Simulation summary

Zr3NiPd3As4 (Pm); r²SCAN; energy above hull 22 meV/atom; cohesive energy 5.04 eV/atom; states at Fermi level 0.11 per eV per atom; unenhanced Sommerfeld coefficient 2.9 mJ/(mol K²); density 8.08 g/cm³
Cu(NO3)2 (Pmn21); r²SCAN; isochoric heat capacity (50 K) 37.8 J/(mol K); isochoric heat capacity (100 K) 75.6 J/(mol K); isochoric heat capacity (200 K) 113.4 J/(mol K); isochoric heat capacity (298 K) 137.7 J/(mol K); isochoric heat capacity (600 K) 184.5 J/(mol K); isochoric heat capacity (1000 K) 206.1 J/(mol K)
Li2NiP2 (P4/mbm); r²SCAN; energy above hull 10 meV/atom; cohesive energy 3.60 eV/atom; states at Fermi level 0.29 per eV per atom; unenhanced Sommerfeld coefficient 3.45 mJ/(mol K²); density 3.33 g/cm³
Rh2CuAl4 (P4/mmm); r²SCAN; energy above hull 107 meV/atom; cohesive energy 4.86 eV/atom; states at Fermi level 0.40 per eV per atom; unenhanced Sommerfeld coefficient 6.58 mJ/(mol K²); density 6.14 g/cm³
AgZn3Ga3 (P6_3/m); r²SCAN; energy above hull 120 meV/atom; cohesive energy 2.16 eV/atom; states at Fermi level 0.32 per eV per atom; unenhanced Sommerfeld coefficient 5.32 mJ/(mol K²); density 7.41 g/cm³
Ba2GaTaO6 (Fm-3m); r²SCAN; isochoric heat capacity (50 K) 35 J/(mol K); isochoric heat capacity (100 K) 94 J/(mol K); isochoric heat capacity (200 K) 168 J/(mol K); isochoric heat capacity (298 K) 203 J/(mol K); isochoric heat capacity (600 K) 235 J/(mol K); isochoric heat capacity (1000 K) 244 J/(mol K)
ZnTeO4 (P2/c); r²SCAN; vibrational entropy (50 K) 6.0 J/(mol K); vibrational entropy (100 K) 25.8 J/(mol K); vibrational entropy (200 K) 70.8 J/(mol K); vibrational entropy (298 K) 109.8 J/(mol K); vibrational entropy (600 K) 198.0 J/(mol K); vibrational entropy (1000 K) 270.6 J/(mol K)
Cu2ScSe3 (C2/m); r²SCAN; energy above hull 48 meV/atom; cohesive energy 4.12 eV/atom; states at Fermi level 0.50 per eV per atom; unenhanced Sommerfeld coefficient 7.02 mJ/(mol K²); density 5.40 g/cm³
nickel monosilicide (NiSi) (Pmmn); PBEsol+DMFT; electronic heat capacity coefficient γ 1.364 mJ/(mol K²) [experimental value: NiSi (Pnma): Sommerfeld coefficient = 1.73 mJ/(mol K²)]
VWS3Se (P3m1); PBEsol+DMFT; electronic heat capacity coefficient γ 12.540 mJ/(mol K²)
Ag3ZrS4 (P-43m); r2SCAN+rVV10; energy above hull 223 meV/atom; cohesive energy 4.01 eV/atom; states at Fermi level 0.76 per eV per atom; unenhanced Sommerfeld coefficient 14.24 mJ/(mol K²); density 4.09 g/cm³
Ni2In3 alloyed with Pb at 2 of 12 In positions; r²SCAN (remark: it fails the test of stability); volume change on forming from the elements -11.7 %; heat of formation -0.141 eV/atom; energy above competing phases 0.060 eV/atom